Computed values

1. Fm-3m YSe(100) on Fd-3m MgAl2O4(100): r²SCAN+rVV10 minimum interfacial distance 2.10 Å
2. Rb2HgPuCl6 in P-1: r²SCAN+rVV10 magnetization M 0.40 Bohr magnetons per atom
3. Cr2NiPd6 in Fmmm: DFT-r2SCAN density of states at the Fermi energy 0.88 per eV per atom
4. Hf2ZrNi4Sb4 in I-42m, conduction electrons: r²SCAN + SOC (remark: The undoped crystal's own electrons and holes change the coefficient by 10 μV/K or more up to 10¹⁸ per cm³ at 600 K and up to 10¹⁹ at 900 K, and the second set's often at heavier doping and lower temperature too. Those values hang on the gap, and on giving electrons and holes the same relaxation time. HSE06 gives these bands a gap of 0.87 eV) Seebeck coefficient (1e+18 cm⁻³ doping, 900 K) -192 μV/K, Seebeck coefficient (1e+19 cm⁻³ doping, 900 K) -450 μV/K, Seebeck coefficient (1e+20 cm⁻³ doping, 900 K) -335 μV/K, Seebeck coefficient (1e+21 cm⁻³ doping, 900 K) -157 μV/K
5. Mg2TeSe in R3m: r²SCAN+rVV10 shear modulus G 15.0 GPa, elastic modulus 40.3 GPa, Poisson coefficient 0.35, mass density 3.58 g/cc, K 43.5 GPa, universal anisotropy 1.2
6. indium monosulfide (InS) in R3m: DFT-HSE06 calculated band gap 1.66 eV; vs experiment: InS (Pnnm): band gap 1.9 eV (single crystal, 300 K, optical measurements)
7. MgMnO(PO4) in Cc: r²SCAN+U magnitude of the Mn quadrupole coupling constant 21.7 MHz, highest nuclear quadrupole resonance frequency of manganese 6.14 MHz, Vzz at the P nucleus 1.36 ×10²¹ V/m², quadrupole asymmetry parameter for phosphorus 0.26
8. SrLaGa3O7 in Cmm2, missing Ga atom, reduced coordinates (0, 0.36, 0.54), position 4e: r²SCAN with HSE06 band edges FWHM at room temperature of the luminescence from hole capture by a centre of charge -3 0.55 eV
9. Hg2ZnS3 in Cmc2_1, conduction electrons: r²SCAN + SOC (remark: The undoped crystal's own electrons and holes change the coefficient by 10 μV/K or more up to 10¹⁸ per cm³ at 900 K, and the second set's often at heavier doping and lower temperature too. Those values hang on the gap, and on giving electrons and holes the same relaxation time. r2SCAN usually makes a gap too narrow. HSE06 gives these bands a gap of 1.25 eV) Seebeck coefficient (1e+18 cm⁻³ doping, 600 K) -281 μV/K, Seebeck coefficient (1e+19 cm⁻³ doping, 600 K) -120 μV/K
10. TiSn3O8 in Immm, O 1s core level, reference: IrO2, in space group 136: DFT-r2SCAN binding energy below the valence band edge 528.40 eV, shift in binding energy -1.60 eV, core-level shift in the initial-state approximation -3.08 eV, relaxation contribution to the binding energy shift 1.48 eV
11. crystalline Au on top of HfO2, interfacial oxygen 7 nm⁻²: DFT-r2SCAN (remark: a learned potential made the glass; this method failed its lab check) effective workfunction Φ_eff 6.862 eV
12. BaZnGa in P-1: DFT-r2SCAN Im ε_inter at ħω = 3 eV 15, Im ε_inter at ħω = 5 eV 4.5
13. Zr3TiN4 in R-3m, compare: mixture: RPBE RPBE equilibrium volume 11.69 Å³ per atom, RPBE formation energy -1.510 eV atom⁻¹
14. C2H5CdN3O5S in P-1: r²SCAN and r²SCAN+rVV10 optical permittivity ε_opt 2.49, ε_ionic 2.79, RI 1.58, birefringence 0.125, R (below Eg) 0.050, electronic polarizability αe 14.8 Å³ per formula unit
15. La2GdSbO7 in Imma: DFT-r2SCAN number of 5d electrons per lanthanum atom in filled states 1.1, lanthanum 5d band centre (filled states only, valence band top at zero) -2.38 eV, number of 4f electrons per lanthanum atom in filled states 0.2, lanthanum 4f band centre (filled states only, valence band top at zero) -1.42 eV, number of 5d electrons per gadolinium atom in filled states 1.2, gadolinium 5d band centre (filled states only, valence band top at zero) -2.36 eV
16. CrPtF6 in P-31c: DFT-PBEsol highest spin magnetic moment among all atomic sites 2.461 μB
17. TmPt2Si2 in I4/mmm: DFT-r2SCAN distance between nearest silicon atoms 2.29 Å, shortest Pt–Si distance 2.44 Å, shortest Tm–Si distance 3.15 Å
18. Pa2OsSi2 in Immm: DFT-r2SCAN width of the hyperbolic frequency range 0.00 eV, mean imaginary part of the interband dielectric function from 800 to 2500 nm 48
19. Ba6PtBi2 in Immm: r²SCAN+rVV10 calculated band gap 0.00 eV
20. K2AuBr2Cl2 in Cmmm, -1.5% biaxial strain in (001), no Poisson relaxation: r²SCAN+D4+SOC electronic density of states near the Fermi level (within about 0.2 eV) 0.428 states/eV per atom, E_strained − E_unstrained 1.837 meV per atom, mean in-plane stress (negative in compression) -0.688 GPa
21. LaMnInS3 in Pnma: DFT-r2SCAN ΔHf -1.47 eV atom⁻¹
22. ScHfGe in P4/nmm: DFT-r2SCAN Vzz at the Sc nucleus -3.41 ×10²¹ V/m², quadrupole asymmetry parameter for scandium 0.00, magnitude of the Sc quadrupole coupling constant 18.2 MHz, highest nuclear quadrupole resonance frequency of scandium 3.89 MHz, Vzz at the Hf nucleus -2.51 ×10²¹ V/m², quadrupole asymmetry parameter for hafnium 0.00
23. Gd3Mg2Au3Al in Amm2: DFT-r2SCAN mean Bader effective charge QB of Gd 1.50 e, mean Bader effective charge QB of Mg 1.40 e, mean Bader effective charge QB of Au -2.67 e, mean Bader effective charge QB of Al 0.72 e
24. NaNiTiS4 in Cm, pressurized to 2.5 GPa: DFT-PBEsol lattice parameter a 13.45 Å, unit-cell parameter b 3.358 Å, lattice parameter c 5.560 Å, mass density 3.454 g/cc, mean nearest-neighbor separation 2.352 Å, average Ni-site bond length (6 nearest neighbors) 2.316 Å
25. CoPd in P4/mmm, u: 6.3, double counting: fixed, kelvin: 600: PBEsol+DMFT at 600 K with U = 6.3 eV and a fixed double counting DMFT magnetic-ion character of the band-edge states (lesser of the two edge values, 0 if there is no gap or a broad band defines it) 0.00 %
26. MnSO3·3H2O in P2_12_12_1: r²SCAN+U+rVV10 avg. spin mag. moment per Mn (own + induced) 5 μB
27. Ag2MgSiSe3S in Cm, S vacancy: r²SCAN with HSE06 band edges no-phonon line energy for electron trapping by the defect in charge state +2 1.08 eV, dFC (electron capture, initial charge state +2) 0.53 eV, average phonon energy ⟨ħω⟩ for electron trapping at a defect of charge +2 25 meV, lower-bound estimate of the Huang–Rhys parameter S for electron trapping in charge state +2 20.9, classical activation energy for non-radiative electron capture by a centre of charge +2 0.14 eV, emission peak energy for radiative electron capture in charge state +2 0.55 eV
28. Co2PdPt6 in C2/m: DFT-HSE06 calculated band gap 0.00 eV
29. TaPd2Pt in I-4m2: DFT-r2SCAN Im ε_inter at ħω = 3 eV 33, Im ε_inter at ħω = 5 eV 9.7
30. orthorhombic CsAgCl2, conduction electrons: HSE06 + SOC Seebeck coefficient (1e+18 cm⁻³ doping, 300 K) -374 μV/K, Seebeck coefficient (1e+19 cm⁻³ doping, 300 K) -187 μV/K, Seebeck coefficient (1e+20 cm⁻³ doping, 300 K) -55 μV/K
31. AuInF6 in P4_12_12: DFT-r2SCAN Vzz at the In nucleus 12.4 ×10²¹ V/m², quadrupole asymmetry parameter for indium 0.31, magnitude of the In quadrupole coupling constant 231 MHz, highest nuclear quadrupole resonance frequency of indium 38.2 MHz
32. Zn2PdO4 in P4122: DFT-r2SCAN single-crystal elastic constant C11 265 GPa, single-crystal elastic constant C12 124 GPa, single-crystal elastic constant C13 146 GPa, single-crystal elastic constant C33 234 GPa, single-crystal elastic constant C44 71.5 GPa, single-crystal elastic constant C66 49.3 GPa